Simulation summary

Calculations on trigonal AlBN2 (space group P3m1, No. 156) ((10-10) in-plane biaxial strain of +1.2%) with HSE06 yield a theoretical band gap Eg of 5.35 eV.
Experimentally, YKS2 (R-3m) has an optical gap of 4.01 eV (at room temperature, from photoluminescence excitation spectra, on an Eu-doped single crystal). With GLLB-SC, we obtain for rhombohedral YKS2 (space group R-3m, No. 166) a theoretical band gap Eg of 4.42 eV.
Experiment gives unstrained ZrS (NaCl type, Fm-3m) a band gap of 0 eV (a metal, no gap). With GGA-PBEsol, we obtain for tetragonal zirconium monosulfide (space group P4/nmm, No. 129) (+4.5% shear deformation between [100] and [001]) a theoretical band gap Eg of 0.00 eV.
With HSE06, we obtain for InBN2 (space group P-4m2) a theoretical band gap Eg of 2.04 eV.
In the lab, CaSe (Fm-3m) shows a band gap of 3.85 eV (NaCl type, single crystal, 2 K, indirect, X conduction band to Gamma valence band). With GW (G0W0 from PBE), we obtain for rock-salt CaSe (space group Fm-3m) a theoretical band gap Eg of 3.49 eV.
With HSE06, we obtain for orthorhombic SiGeO4 (space group Cmmm, No. 65) a theoretical band gap Eg of 5.21 eV.
With r2SCAN+U+rVV10, we obtain for orthorhombic Mn2ZnCl6 (space group Pnnm, No. 58) a theoretical band gap Eg of 3.85 eV.
With HSE06, we obtain for orthorhombic MgRb2GeCl6 (space group Pmc21, No. 26) a theoretical band gap Eg of 3.47 eV.